Calculated properties

[r2SCAN+rVV10] GeBrCl (P-1, #2): energy above hull = 25 meV/atom, cohesive energy = 3.02 eV/atom, density = 3.67 g/cm³
[r2SCAN+D3(BJ)] Hg2Te2Se3S (Cm, #8), -1.5% biaxial strain in the (001) plane: lattice constant a = 14.06 Å, lattice constant b = 3.887 Å, lattice constant c = 7.854 Å, density = 7.311 g/cm³, mean distance to the nearest neighbour = 2.549 Å, shortest distance from Se to its first shell of neighbours = 2.516 Å
[r2SCAN with HSE06 band edges] Ba3Sn2O7 (I4/mmm), Sn vacancy, in the growth that favours it most: formation energy with Fermi level in mid gap = 5.40 eV
[r2SCAN+rVV10] LaOCl(001) (P4/nmm)/Ru(10-10) (P63/mmc) interface (remark: this method missed its lab check): static permittivity of the film's bulk crystal along the normal = 10.5, electronic permittivity of the film's bulk crystal along the normal = 3.95
[r²SCAN] InZn2Sc (Amm2, #38): states at the Fermi level = 0.35 per eV per atom
[HSE] SmN (Fm-3m, #225), n-type conduction: Seebeck coefficient at 300 K (doping 1e+18 per cm³) = -413 μV/K, Seebeck coefficient at 300 K (doping 1e+19 per cm³) = -222 μV/K, Seebeck coefficient at 300 K (doping 1e+20 per cm³) = -75 μV/K
[GGA-PBEsol] Pd2LaSrAs2 (Imm2, #44): bulk modulus = 88 GPa
[PET-OMat-S (machine-learned potential)] GaPrMg (P-62m, #189): volume = 24.8 Å³/atom; vs measured: volume = 24.39 Å³/atom (diffraction)